According to revTPSS, AgBaIrH6 (F-43m, no. 216) has a calculated band gap of 3.2 eV. At the r2SCAN+rVV10 level, P-4m2 Ga2AsP(100) [zincblende (110)] on I4/mcm AgAuF4(110) shows a work of interfacial separation of 0.87 J/m2, a minimum interfacial distance of 2.04 Å and a potential step due to the interface dipole of 0.23 eV. According to r2SCAN+rVV10, Rb3Y2ThS6 (C2/m) has a Rb 4p orbital occupancy per atom of 6.0, an occupied Rb 4p band centre relative to E_F of -12.93 eV, an Y 4d orbital occupancy per atom of 1.8, a Th 6d orbital occupancy per atom of 2.4, a Th 5f orbital occupancy per atom of 0.6 and an occupied Th 5f band centre relative to E_F of -3.84 eV. At the DFT (r2SCAN) level, C49 HfGe2 shows an a-axis CTE at 300 K of 12.7 ppm/K, an α_b (300 K) of 7.3 ppm/K and a linear thermal expansion coefficient along the c axis at 300 K of 10.9 ppm/K. According to r2SCAN+rVV10, C4H8N10O2 (P-1, no. 2) has a hole effective mass m_h* at 18° to the [10−1] axis of 29 mₑ. At the r2SCAN+rVV10 level, PaTe3 (P21/m, no. 11) shows a calculated band gap of 0.0 eV. According to hybrid DFT (HSE06), Tl2TmNpSe4 (P2/m, no. 10) (remark: 4f levels left out) has a calculated band gap of 1.8 eV. At the DFT (r2SCAN) level, In3AlP4 (P-43m) shows an incompressibility of 74 GPa. At the DFT (r2SCAN) level, Sc3IrZn2 (Cmmm, no. 65) shows a formation energy of -0.7 eV/atom. At the r2SCAN with HSE06 band edges level, a TiRh3 contact on Ga2AsP (001) (remark: this method failed its lab check) shows a φ_Bn of 1.13 eV and a φ_Bp of 0.67 eV. According to r2SCAN+rVV10 shifted to the HSE06 gap, C12H12CuN12 (C2/c, no. 15) has a refractive index along the b axis at 589 nm of 1.68, a refractive index at 589 nm in a direction 21° from the a axis of 1.79 and a refractive index (589 nm, 26° from c) of 2.25. At the r2SCAN with HSE06 band edges level, a Li-on-Sr substitution (LiSr) in orthorhombic Sr2ScGaO5 (remark: further charges may be stable) shows a PL FWHM (300 K, electron capture, initial charge 0) of 0.67 eV. At the DFT (r2SCAN) level, Sr2CaPd4In3 (P-4m2, no. 115) shows an atomic volume of 24 A^3/atom. According to r2SCAN+rVV10, tetragonal Sr2Nb5O9 (001) on a cubic NaBr (100) substrate, fit 2 (remark: this method failed a lab check: work of separation) has a work of interfacial separation of 0.438 J/m2. According to DFT (r2SCAN), LaIrAuAl5 (Imm2, no. 44) has an EFG tensor eigenvalue V_zz for La of 15.9 ×10²¹ V/m², an electric field gradient asymmetry η at the lanthanum nucleus of 0.12, a size of the La NMR quadrupolar coupling C_Q of 79.2 MHz and a highest zero-field quadrupole resonance frequency of the La nuclei of 16.9 MHz. At the r2SCAN and r2SCAN+rVV10 level, hexahydroborite (Ca[B(OH)4]2·2H2O) shows an ε_inf of 2.37, an ionic dielectric constant of 2.60, a refractive index n of 1.54, a birefringence of 0.012, a reflectance R (hν < E_g) of 0.045 and an electronic part of the polarisability (α_el) of 14.6 Å³ per formula unit. Measurements on it find a refractive index of 1.503 (hexahydroborite, at 589 nm, middle principal value). According to SevenNet-0 (machine-learned potential), Ga2S3 (Cm, no. 8) has an atomic volume of 25 A^3/atom. Experimentally, Ga2S3 (Cc) has a volume of 21.34 Å³/atom (294 K, diffraction). At the r2SCAN+rVV10 level, amorphous Hf54Al27Si19 oxide (remark: a learned potential made the glass) shows a mass density of 6.509 g/cm^3, an E-modulus of 126.333 GPa, a mean coordination of the cations of 5.344, a mean bond length ⟨d⟩ of 1.966 Å and a formation energy E_f of -3.432 eV/atom. At the r2SCAN+rVV10 and r2SCAN level, RbCdBr3 (Pnma, no. 62) shows a frequency of the strongest IR mode of 109 cm⁻¹, an IR intensity of the most intense mode of 100 km/mol, an IR intensity summed over all modes of 378 km/mol and a maximum polar-mode LO frequency ω_LO of 185 cm⁻¹. According to DFT (r2SCAN), Ti6CuP2 (P-62m, no. 189) has a volume-normalized absorption cross section of a small nanosphere in water (400–700 nm) of 14 μm²/μm³ and a volume-normalized absorption cross section of a small nanosphere in water (700–1350 nm) of 4.3 μm²/μm³. According to r2SCAN with HSE06's shift, amorphous Sb49Se51 (remark: a learned potential made the glass; this method failed a lab check: Tauc gap, between like materials) has a calculated E_g (Tauc) of 0.923 eV. At the r2SCAN+rVV10 level, CsPuCl4 (P21/c, no. 14) shows an abs(m_spin) on Pu (SOC) of 4.52 μB and a net spin moment with SOC of 4.86 μB per formula unit. According to r2SCAN shifted to the HSE06 gap, Na2RhO2F (P-3m1) has an absorption threshold for vertical transitions at α = 1 μm⁻¹ of 3.49 eV, a calculated offset of the absorption onset above the band gap of 0.16 eV, an absorption threshold for vertical transitions at α = 10 μm⁻¹ of 3.87 eV, a linear absorption coefficient (direct transitions, 589 nm) of 0.00 per μm and an ideal solar cell efficiency for a 0.5 μm thick absorber with direct absorption only of 1.2 %. At the DFT (r2SCAN) level, LaAs3O9 (C2221, no. 20) shows a ρ of 4.16 g/cm^3. At the DFT (r2SCAN) level, Sc2Cr2Co15 (R-3m, no. 166) shows an average Sc Bader charge of 1.63 e, an average Cr Bader charge of 0.57 e and an average Co Bader charge of -0.29 e. According to DFT (r2SCAN), Mg3Ru2PtSn3 (P-62m, no. 189) has a ⟨ε_2^inter⟩ (800–2500 nm) of 36. According to DFT (r2SCAN), Ag7SeS3 (Cm, no. 8) has a formation energy of -0.1 eV/atom. At the DFT (r2SCAN) level, Sr4Ga3Al (Pmm2, no. 25) shows a volume-normalized absorption cross section of a small nanosphere in water (400–700 nm) of 23 μm²/μm³ and a volume-normalized absorption cross section of a small nanosphere in water (700–1350 nm) of 8.1 μm²/μm³. According to r2SCAN+rVV10 shifted to the HSE06 gap, cubic antiperovskite Sr3AsN has a static refractive index n(0) of 2.68, an ε_inf of 7.19, a refractive index at 589 nm of 3.14, an absorption threshold for vertical transitions at α = 1 μm⁻¹ of 1.44 eV, a calculated offset of the absorption onset above the band gap of 0.22 eV and an absorption threshold for vertical transitions at α = 10 μm⁻¹ of 2.30 eV. According to DFT (r2SCAN), Be on Al's site in α-Al2O3 (R-3c) has a (2+/+) level relative to the valence band maximum of -0.24 eV, a (+/0) level relative to the valence band maximum of 0.20 eV and a (0/−) level relative to the valence band maximum of 0.55 eV. According to DFT (r2SCAN), CaSe2O5 (C2/c) has an average electron effective mass of 3.10 mₑ. At the r2SCAN+rVV10 level, AmBr2 (Pnma) shows a calculated band gap of 1.1 eV.